First-principles data

PBE+D3(BJ) predicts that germanium at the aluminum position (GeAl) in α-calcium pentafluoroaluminate (sublattice concentration 1/4) (remark: doubtful) has a calculated maximum bandgap in the neighbourhood of the Fermi energy of 3.299 eV.
r2SCAN gives VSb2 in I4/mcm an average volume per atom of 20.0 Å3/atom. Experiment gives it a volume of 20.18 Å³/atom (293 K, diffraction).
r2SCAN+rVV10 gives sodium bismuth sulfide in C2/c an average volume per atom of 23.4 Å3/atom.
r2SCAN+rVV10 predicts that KCrBr3 in Cc has a site magnetic moment (max.) of 3.55 Bohr magnetons, a net magnetization of 0.00 T and an energy gain of the FM state over the most stable alternative spin configuration of -14 meV per magnetic atom.